compound & method & volume of the conventional unit cell [Å³] \\
\hline
ErTiGe (P4/nmm, 6 atoms per cell, powder X-ray diffraction) & experiment & 120 \\
Ag2MoO4 (cubic, Fd-3m, Z = 8) & experiment & 799 \\
NaGdS2 (R-3m, hexagonal axes, 12 atoms per cell, diffraction) & experiment & 279 \\
Ag3PO4 (cubic, H2_1 type, P-43n, Z = 2) & experiment & 216 \\
Fe (α, cI2, Im-3m, 2 atoms per cell, 298 K) & experiment & 24 \\
Cs3CrF7 (K3SiF7 type, P4/mbm, Z = 2) & experiment & 440 \\
B12P2 (R-3m, hexagonal axes, Z = 3, powder X-ray diffraction) & experiment & 368 \\
BaHg (B2, Pm-3m, 2 atoms per cell) & experiment & 70 \\